tetragonal MgTaMoO₆ [P4₂nm] by r²SCAN+U => shortest Mo–O bond length 1.91 Å, shortest Ta–O bond length 1.95 Å, shortest Mg–O bond length 2.03 Å
rhombohedral CsRbAl₂F₈ [R3̄] by r²SCAN => electron effective mass in the ab plane 0.55 m0, c-axis electron effective mass 0.60 m0
Ca2Au6GeSi [Pmmn] by r²SCAN => per-atom electron population of the occupied Si(3p) states 3.3, DOS-weighted average of E − EF over occupied Si 3p states -4.18 eV
Sr10Bi3Sb3 [P-62m] by r²SCAN+rVV10 => Fermi-level density of states 0.045 per eV per atom
cubic magnesium silicide [Fm3̄m], under biaxial strain of +1% in the (111) plane by r²SCAN => lattice parameter a 6.362 Å, density 1.979 g/cm³, average nearest-neighbor distance 2.733 Å, distance from silicon to the closest atom in its first coordination shell 2.733 Å, distance from silicon to the furthest atom in its first coordination sphere 2.762 Å, out-of-plane strain ε⊥ for the (111) orientation -0.389 % [observed: unstrained Mg2Si (Fm-3m): a = 6.351 Å; unstrained Mg2Si (cubic, Fm-3m): density = 1.94 g/cm³ (298 K)]
orthorhombic magnesium heptaboride [Imma], (011)-oriented surface, 2 B termination above MgB₂, from the bulk band edges by HSE06 => surface ionization potential (IP) 5.78 eV
cubic CsSnBO₃ [P2₁3] by r²SCAN shifted to the HSE06 gap => direct absorption onset at α = 10 μm⁻¹ 4.62 eV, direct-transition absorption coefficient α(589 nm) 0.00 per μm, ideal solar cell efficiency η (thickness L = 0.5 μm, direct absorption) 0.0 %
ZrTiPbS2 [Cmcm] by SevenNet-l3i5 (machine-learned potential) => lowest zone-centre optic mode frequency (negative when imaginary) 38.62 1/cm
LaSc2Ga4 [Immm], (100) surface, 4.1 Å film by r²SCAN => WF 3.47 eV
ZrTi3V2C6 [C2/m] by HSE06 => average DOS within approximately ±0.4 eV of the Fermi level 0.273 states/eV per atom
rhombohedral Al₅P₂AsSb₂ [R3m], (112̄0)-oriented surface, film 6.1 angstroms in thickness by HSE06 => average nearest-neighbor distance 2.444 Å, slab thickness between the outermost nuclei 4.985 Å, shortest nearest-neighbor distance 2.316 Å
monoclinic TlBaTaSe₄ [P2₁/m] by r²SCAN+rVV10 => shortest Ta–Se bond length 2.38 Å, shortest Ba–Se bond length 3.27 Å, shortest Tl–Se bond length 3.36 Å
monoclinic Sm₂MnTiO₆ [P2₁/c] by r²SCAN+U => cell volume per atom 12.2 A^3/atom [observed: volume = 12.14 Å³/atom (diffraction)]
monoclinic Bi₂(SO₄)(TeO₃)₂ [C2/c], N on the O site (N_{O}), Wyckoff position 8f (0.2, 0.39, 0.01), at the chemical potential limit most favorable to the defect by r²SCAN with HSE06 band edges (remark: further charges may be stable) => formation energy (charge +3, Fermi level at VBM) -1.45 eV, formation energy (charge +2, Fermi level at VBM) 0.35 eV, formation energy (charge +1, Fermi level at VBM) 2.23 eV, formation energy (charge 0, Fermi level at VBM) 3.91 eV, formation energy (charge -1, Fermi level at VBM) 5.41 eV
cubic Tl₂Ba₂Cu₃F₁₂ [Pn3̄] by r²SCAN => net magnetic moment μ 0.16 Bohr magnetons per atom
rhombohedral AgScTe₂ [R3̄m] by r²SCAN+rVV10 => tellurium electric field gradient (Vzz) 0.70 ×10²¹ V/m², asymmetry parameter η of the Te EFG tensor 0.00